DFT results

La4CBi2 [I4/mmm]
functional: r²SCAN+rVV10
product of resistivity and electron mean free path along the least favourable axis: 27.4 ×10⁻¹⁶ Ω m²

AsOF [Cc], at 8 GPa
functional: r²SCAN+D3(BJ)
me*: 0.87 m_0

Nb15W [Cmmm, no. 65]
functional: DFT-r2SCAN
mean atomic volume: 18 Å3/atom

CaTi4O9 [P4/n]
functional: DFT-r2SCAN
F_vib including zero-point energy at 50 K: 74 meV atom⁻¹
F_vib including zero-point energy at 100 K: 73 meV atom⁻¹
F_vib including zero-point energy at 200 K: 65 meV atom⁻¹
F_vib including zero-point energy at 298 K: 50 meV atom⁻¹
F_vib including zero-point energy at 600 K: -29 meV atom⁻¹
F_vib including zero-point energy at 1000 K: -189 meV atom⁻¹

ZrF4 [P21/c], interstitial Cu
functional: r²SCAN with HSE06 band edges
remark: further charges may be stable
no. of unpaired electrons for defect charge +3: 2
no. of unpaired electrons for defect charge +2: 1
no. of unpaired electrons for defect charge +1: 0.00
no. of unpaired electrons for defect charge 0: 1

Sr4Cu3Al [Pmm2, no. 25]
functional: DFT-r2SCAN
product of resistivity and electron mean free path along the least favourable axis: 50.8 ×10⁻¹⁶ Ω m²

TaTiRu3 [Cmcm, no. 63]
functional: DFT-PBEsol
mean atomic volume: 15 Å3/atom

Ba2Mn2P2N [C2/m, no. 12]
functional: DFT-r2SCAN
formation energy: -1.0 eV/atom

ZrO2 [P4/n]
functional: DFT-r2SCAN
me*: 1.40 m_0

Sr2Rh3AuBi4 [P-4m2]
functional: r²SCAN+rVV10
abs. cross section per particle volume (small sphere in water, 400–700 nm): 25 μm²/μm³
abs. cross section per particle volume (small sphere in water, 700–1350 nm): 7.2 μm²/μm³

CsWCl6 [C2/c], (111) surface, ending in Cl over Cl, Cl, Cl and Cs, from the bulk band edges
functional: DFT-HSE06
surface ionisation energy: 6.5 eV

Sn3O4 [P2_1/c, no. 14], +3.6% biaxial strain in the (100) plane, other dimensions held
functional: rVV10
remark: without LO-TO splitting
maximum zone-center phonon frequency (no LO-TO splitting): 600 cm-1
experiment: Sn3O4 (monoclinic, P21/c): highest zone-centre phonon = 700 cm⁻¹ (film, 295 K, Raman)

Fe3C-type Pd3Si
functional: DFT-r2SCAN
compression modulus: 175 GPa

Cr3Ir4MoO20 [P1]
functional: DFT-r2SCAN
mean atomic volume: 10 Å3/atom

film of TiN(001) on Ca-terminated CaTiO3(010) (orthorhombic perovskite structure)
functional: r²SCAN+rVV10
vertical distance across the interface: 2.14 Å

Hf2Zr2Se7Te [Cm, no. 8], at 1.5 GPa
functional: vdW-DF-cx
calculated band-gap energy: 0.0 eV

Na2CaThF8 [I-4m2, no. 119]
functional: DFT-r2SCAN
principal EFG component Vzz at the Ca site: -0.185 ×10²¹ V/m²
calcium electric field gradient (EFG) asymmetry parameter: 0.00
magnitude of e²qQ/h at the Ca site: 0.183 MHz
max. NQR freq. (Ca): 0.039 MHz
principal EFG component Vzz at the Th site: -4.45 ×10²¹ V/m²
thorium electric field gradient (EFG) asymmetry parameter: 0.00

K4La3CeS8 [R-3m, no. 166]
functional: r²SCAN+rVV10
spin splitting between the valence band edges: 2.01 eV
E_CBM(opposite spin) − E_CBM: 0.05 eV

CaMg3La2Ni4 [C222, no. 21]
functional: DFT-r2SCAN
mean atomic volume: 21 Å3/atom

RbCuPaTe4 [P21/m]
functional: DFT-HSE06
bandgap calculated with spin–orbit coupling (SOC): 0.00 eV

Sr3Mn2HfO9 [P-3m1, no. 164]
functional: r²SCAN+U
energy above the hull (EAH): 15 meV atom⁻¹
calculated density: 6.50 g/cm^3
E_form (SOC): -2.934 eV/atom

U3HfZr2N6 [C2/m]
functional: DFT-r2SCAN
magnetic moment: 0.5 μB/atom

Mg3TiO2(BO3)2 [Pmc21], holes
functional: HSE06 with spin–orbit coupling
remark: The holes are so heavy that they may hop rather than move in bands, which the calculation assumes
Seebeck coefficient S at T = 300 K and doping concentration 1e+18 cm⁻³: 788 μV/K
Seebeck coefficient S at T = 300 K and doping concentration 1e+19 cm⁻³: 590 μV/K
Seebeck coefficient S at T = 300 K and doping concentration 1e+20 cm⁻³: 393 μV/K
Seebeck coefficient S at T = 300 K and doping concentration 1e+21 cm⁻³: 201 μV/K

β-Si3N4 [P6_3/m, no. 176], hydrogen-phosphorus pair (H_{i}–P_{Si})
functional: DFT-r2SCAN
(2+/0) CTL above the VBM: 1.64 eV
(0/2-) CTL above the VBM: 3.65 eV